{"formula": "YAl7N8", "sg": "Cm", "xc": "r2SCAN, harmonic", "r²SCAN-calculated S_vib at 298 K [J/(mol K)]": 189, "highest zone-centre mode frequency from r²SCAN, neglecting LO–TO splitting [1/cm]": 777, "largest imaginary phonon frequency (r2SCAN, given as negative, 0 if none) [1/cm]": 0, "lowest zone-centre optical mode frequency calculated with r2SCAN (negative if imaginary) [1/cm]": 148, "avg. phonon freq. (DFT, r2SCAN) [1/cm]": 489, "r2SCAN zero-point vibrational energy [meV atom⁻¹]": 91.0}
{"formula": "CuPtNiAl3", "sg": "P4mm", "xc": "PBEsol+DMFT", "linear specific heat coefficient γ [mJ/(mol K²)]": 4.266}
{"formula": "Ca2Ni4AlSn3", "sg": "P-4m2", "xc": "DFT-r2SCAN", "ΔE_hull [meV atom⁻¹]": 108, "atomization energy per atom [eV per atom]": 4.02, "DOS at the Fermi level [per eV per atom]": 0.60, "bare Sommerfeld coefficient [mJ/(mol K²)]": 14.0, "mass density [g/cm3]": 6.13, "heat of formation with spin-orbit effects included [eV per atom]": -0.408}
{"formula": "HfSi2O6", "sg": "C2/c", "xc": "r2SCAN, harmonic, at constant volume", "C_v (r2SCAN, harmonic, T = 298 K) [J/(mol K)]": 144.0}
{"formula": "BaGd2S4", "sg": "Pnma", "xc": "r2SCAN+rVV10", "C_v(50 K) [J/(mol K)]": 52.5, "C_v(100 K) [J/(mol K)]": 109.2, "C_v(200 K) [J/(mol K)]": 151.9, "C_v(298 K) [J/(mol K)]": 163.8, "C_v(600 K) [J/(mol K)]": 171.5, "C_v(1000 K) [J/(mol K)]": 173.6}
{"formula": "Sc2CuRu", "sg": "P4/mmm", "xc": "DFT-PBEsol", "linear CTE α_avg (300 K) [ppm/°C]": 10.54, "Grüneisen parameter at 300 K": 1.652, "heat capacity at constant pressure (300 K) [J/(mol K)]": 96.88, "entropy at 298.15 K [J/(mol K)]": 130.72}
{"formula": "Al2B4N5P", "sg": "R3", "xc": "PET-OMAD-S (machine-learned potential)", "minimum optical phonon frequency ω_min at the Γ point (imaginary modes negative) [1/cm]": 227.6, "linear CTE α_avg (300 K) [ppm/°C]": 2.764, "Grüneisen parameter at 300 K": 0.656, "heat capacity at constant pressure (300 K) [J/(mol K)]": 159.8, "entropy at 298.15 K [J/(mol K)]": 98.66}
{"formula": "Y2Ni3Al9", "sg": "Cmcm", "xc": "DFT-r2SCAN", "ΔE_hull [meV atom⁻¹]": 13, "atomization energy per atom [eV per atom]": 4.48, "DOS at the Fermi level [per eV per atom]": 0.48, "bare Sommerfeld coefficient [mJ/(mol K²)]": 15.8, "mass density [g/cm3]": 4.51}
{"formula": "Al2O3–HfO2–Nb2O5 glass (28.5 mol% Al2O3, 54 mol% HfO2, 17.5 mol% Nb2O5)", "xc": "r2SCAN+rVV10", "remark": "a learned potential made the glass", "lattice vibrational entropy at 300 K [k_B per atom]": 2.08, "ZPE [meV atom⁻¹]": 77.1}
{"formula": "caesium guanidinate (CH4CsN3)", "sg": "Pnma", "xc": "r2SCAN+rVV10", "S_vib(50 K) [J/(mol K)]": 24.3, "S_vib(100 K) [J/(mol K)]": 57.6, "S_vib(200 K) [J/(mol K)]": 104.4, "S_vib(298 K) [J/(mol K)]": 141.3, "S_vib(600 K) [J/(mol K)]": 227.7, "S_vib(1000 K) [J/(mol K)]": 311.4}
{"formula": "ScNi2Sn", "sg": "P63/mmc", "xc": "DFT-r2SCAN", "ΔE_hull [meV atom⁻¹]": 16, "atomization energy per atom [eV per atom]": 4.67, "DOS at the Fermi level [per eV per atom]": 0.57, "bare Sommerfeld coefficient [mJ/(mol K²)]": 5.40, "mass density [g/cm3]": 7.39, "heat of formation with spin-orbit effects included [eV per atom]": -0.523}
{"formula": "RuCo2Ni2Al5", "sg": "R3m", "xc": "PBEsol+DMFT", "linear specific heat coefficient γ [mJ/(mol K²)]": 32.61}
{"formula": "AgAu3In8", "sg": "Pm-3m", "xc": "DFT-r2SCAN", "linear CTE α_avg (300 K) [ppm/°C]": 20.55, "Grüneisen parameter at 300 K": 2.264, "heat capacity at constant pressure (300 K) [J/(mol K)]": 309.0, "entropy at 298.15 K [J/(mol K)]": 565.3}
{"formula": "(110) RuFeAl2 surface", "sg": "Fm-3m", "case": "d_slab = 6.2 Å", "xc": "PBEsol+DMFT", "linear specific heat coefficient γ [mJ/(mol K²)]": 55.28}
{"formula": "molybdenum monophosphide (MoP)", "sg": "P-6m2", "case": "+3% equibiaxial strain in (11-20), other strain components zero", "xc": "PBEsol+DMFT", "linear specific heat coefficient γ [mJ/(mol K²)]": 2.208, "experiment": "MoP (P-6m2): Sommerfeld coefficient = 2.38 mJ/(mol K²) (from the heat capacity, on a single crystal)"}
{"formula": "YMg5Au6", "sg": "P2/m", "xc": "DFT-r2SCAN", "ΔE_hull [meV atom⁻¹]": 28, "atomization energy per atom [eV per atom]": 3.42, "DOS at the Fermi level [per eV per atom]": 0.32, "bare Sommerfeld coefficient [mJ/(mol K²)]": 9.1, "mass density [g/cm3]": 10.34, "heat of formation with spin-orbit effects included [eV per atom]": -0.660}
{"formula": "CaMgZn", "sg": "Cmcm", "xc": "DFT-r2SCAN", "ΔE_hull [meV atom⁻¹]": 32, "atomization energy per atom [eV per atom]": 1.95, "DOS at the Fermi level [per eV per atom]": 0.65, "bare Sommerfeld coefficient [mJ/(mol K²)]": 4.62, "mass density [g/cm3]": 2.93}
{"formula": "elemental iron (Fe)", "sg": "Fm-3m", "case": "at a pressure of 7.5 GPa", "xc": "PBEsol+DMFT", "linear specific heat coefficient γ [mJ/(mol K²)]": 6.877, "experiment": "Fe (Im-3m) at ambient pressure: Sommerfeld coefficient = 4.98 mJ/(mol K²) (low temperature, low-temperature heat capacity)"}
{"formula": "La4Ni2Au5", "sg": "P2/m", "xc": "DFT-r2SCAN", "ΔE_hull [meV atom⁻¹]": 53, "atomization energy per atom [eV per atom]": 4.54, "DOS at the Fermi level [per eV per atom]": 0.71, "bare Sommerfeld coefficient [mJ/(mol K²)]": 18.5, "mass density [g/cm3]": 10.59, "heat of formation with spin-orbit effects included [eV per atom]": -0.715}
{"formula": "V2W5", "sg": "C2/m", "xc": "DFT-r2SCAN", "ΔE_hull [meV atom⁻¹]": 3, "atomization energy per atom [eV per atom]": 7.12, "DOS at the Fermi level [per eV per atom]": 0.42, "bare Sommerfeld coefficient [mJ/(mol K²)]": 6.93, "mass density [g/cm3]": 16.05, "heat of formation with spin-orbit effects included [eV per atom]": -0.079}
{"formula": "RhPdO2 delafossite", "xc": "PBEsol+DMFT", "linear specific heat coefficient γ [mJ/(mol K²)]": 1.812}
{"formula": "CsMo3Se3", "sg": "P63/m", "xc": "r2SCAN+rVV10", "ΔE_hull [meV atom⁻¹]": 0.0, "atomization energy per atom [eV per atom]": 4.70, "DOS at the Fermi level [per eV per atom]": 0.009, "bare Sommerfeld coefficient [mJ/(mol K²)]": 0.14, "mass density [g/cm3]": 6.15, "experiment": "density = 6.15 g/cm³ (X-ray density)"}
{"formula": "Ba2LaYS4", "sg": "P2/m", "xc": "r2SCAN+rVV10", "ΔE_hull [meV atom⁻¹]": 29, "atomization energy per atom [eV per atom]": 5.56, "DOS at the Fermi level [per eV per atom]": 0.37, "bare Sommerfeld coefficient [mJ/(mol K²)]": 7.04, "mass density [g/cm3]": 4.85}
{"formula": "Hf2VAl", "sg": "P4/mmm", "xc": "DFT-r2SCAN", "ΔE_hull [meV atom⁻¹]": 25, "atomization energy per atom [eV per atom]": 5.49, "DOS at the Fermi level [per eV per atom]": 0.46, "bare Sommerfeld coefficient [mJ/(mol K²)]": 4.36, "mass density [g/cm3]": 9.72, "heat of formation with spin-orbit effects included [eV per atom]": -0.246}
{"formula": "CaGa2Si2", "sg": "P-3m1", "xc": "DFT-r2SCAN", "ΔE_hull [meV atom⁻¹]": 97, "atomization energy per atom [eV per atom]": 3.68, "DOS at the Fermi level [per eV per atom]": 0.15, "bare Sommerfeld coefficient [mJ/(mol K²)]": 1.80, "mass density [g/cm3]": 3.74}
{"formula": "Fe3Ge", "sg": "Pm-3m", "case": "-3% strain along the [111] axis, no transverse cell relaxation", "xc": "PBEsol+DMFT", "linear specific heat coefficient γ [mJ/(mol K²)]": 123.08}
{"formula": "SiSeS", "sg": "Cmmm", "xc": "r2SCAN+rVV10", "S_vib(50 K) [J/(mol K)]": 12.0, "S_vib(100 K) [J/(mol K)]": 30.6, "S_vib(200 K) [J/(mol K)]": 61.5, "S_vib(298 K) [J/(mol K)]": 85.2, "S_vib(600 K) [J/(mol K)]": 132.9, "S_vib(1000 K) [J/(mol K)]": 169.8}
{"formula": "SrN2", "sg": "I4/mmm", "xc": "r2SCAN, quasi-harmonic to first order, at constant pressure, with the electrons' part, if any", "heat capacity at constant pressure at 300 K (r2SCAN) [J/(mol K)]": 62.4}
{"formula": "Na2NiO2", "sg": "Cmc21", "xc": "r2SCAN+U", "S_vib(50 K) [J/(mol K)]": 4.5, "S_vib(100 K) [J/(mol K)]": 23.0, "S_vib(200 K) [J/(mol K)]": 67.5, "S_vib(298 K) [J/(mol K)]": 104.5, "S_vib(600 K) [J/(mol K)]": 182.0, "S_vib(1000 K) [J/(mol K)]": 243.0}
{"formula": "BaPtZn", "sg": "P-6m2", "xc": "DFT-r2SCAN", "ΔE_hull [meV atom⁻¹]": 0.0, "atomization energy per atom [eV per atom]": 3.80, "DOS at the Fermi level [per eV per atom]": 0.30, "bare Sommerfeld coefficient [mJ/(mol K²)]": 2.13, "mass density [g/cm3]": 8.45, "heat of formation with spin-orbit effects included [eV per atom]": -0.697}
{"formula": "Ni59Ti25Nb9Zr7 glass (at.%)", "xc": "DFT-r2SCAN", "remark": "a learned potential made the glass", "DOS at the Fermi level [per eV per atom]": 0.81, "Sommerfeld constant from the bare density of states [×10⁻⁴ k_B/K per atom]": 2.3}
{"formula": "ScSn2NbO6", "sg": "Amm2", "xc": "PET-OMAD-S (machine-learned potential)", "minimum optical phonon frequency ω_min at the Γ point (imaginary modes negative) [1/cm]": 64.82, "linear CTE α_avg (300 K) [ppm/°C]": 2.768, "Grüneisen parameter at 300 K": 0.313, "heat capacity at constant pressure (300 K) [J/(mol K)]": 204.2, "entropy at 298.15 K [J/(mol K)]": 242.3}